[PBEsol+DMFT] Ir3RuO8 in Immm, +3% uniaxial strain along [100], other dimensions held: coefficient of the T-linear term in the electronic heat capacity = 19.20 mJ/(mol K²)
[PBEsol+DMFT] TaCoS2 in P21/c, at 6 GPa: coefficient of the T-linear term in the electronic heat capacity = 10.160 mJ/(mol K²)
[PBEsol+DMFT] Mn2C in I4/mcm, on the lattice of Mn2B: coefficient of the T-linear term in the electronic heat capacity = 19.143 mJ/(mol K²)
[PBEsol+DMFT] CoPdSi in P4/nmm: coefficient of the T-linear term in the electronic heat capacity = 4.803 mJ/(mol K²)
[PBEsol+DMFT] kotulskite (PdTe) in P63/mmc, -1.2% uniaxial strain along [1-100]: coefficient of the T-linear term in the electronic heat capacity = 2.484 mJ/(mol K²); vs measured: PdTe (P63/mmc): Sommerfeld coefficient = 6.3 mJ/(mol K²) (below 10 K, from the heat capacity, on a polycrystal)
[PBEsol+DMFT] Ti3Sn in Pmmn, uniaxial strain ∥ [001]: +2%: coefficient of the T-linear term in the electronic heat capacity = 14.940 mJ/(mol K²)
[PBEsol+DMFT] Co4Ag2AlSn in P4/mmm, m/n superlattice, m = 2, n = 2: coefficient of the T-linear term in the electronic heat capacity = 70.896 mJ/(mol K²)
[PBEsol+DMFT] CoNi4Cu5 in C2/m: coefficient of the T-linear term in the electronic heat capacity = 112.2 mJ/(mol K²)